Compound & Symmetry & Case & measured & Method & Remark & Result \\
\hline
tetragonal perovskite SRO & #140 & - & SrRuO3 (orthorhombic distorted perovskite (GdFeO3 type), Pnma): saturation moment per atom 0.28 μB (high-field magnetization) & DFT-r2SCAN & - & net magnetic moment μ 0.40 μB per atom \\
In2HfO5 & #14 & - & - & DFT-r2SCAN & - & ρ 7.87 g/cc; energy relative to competing phases 49 meV per atom; atomization energy per atom 5.70 eV/atom \\
Sr3P3N7 & #13 & at 300 K & - & DFT-r2SCAN & - & single-grain lattice thermal conductivity κl (a axis, 100 nm grain) 3.5 W/(m·K); κL ∥ b (within one 100 nm grain) 1.8 W/(m·K); lattice thermal conductivity along the c axis within a single 100 nm grain 4.8 W/(m·K) \\
Sr6Ca2ScO9(2-1-12) surface & #162 & - & - & DFT-r2SCAN & - & specific surface energy 0.43 J/m2 \\
BaPd2F11 & I4/mcm & - & - & DFT-r2SCAN & - & mean atomic spin moment of palladium including its induced spin density 0.49 μB \\
tellurium disulfide & #5 & at 2 GPa & - & DFT-HSE06 & - & computed minimum vertical band gap 1.870 eV \\
CaGeO3 perovskite & Pnma & O vacancy, site 8d at 0.21 0.54 0.71 & - & r2SCAN with HSE06 band edges & - & (+/2+) thermodynamic transition level above the valence band edge 3.06 eV; (+/2+) thermodynamic transition level below the conduction band edge 0.83 eV; (0/+) thermodynamic transition level above the valence band edge 3.07 eV; (0/+) thermodynamic transition level below the conduction band edge 0.81 eV \\
sulvanite Cu3NbTe4 & P-43m & (311) surface & - & DFT-r2SCAN & may be polar & specific surface energy 0.54 J/m2 \\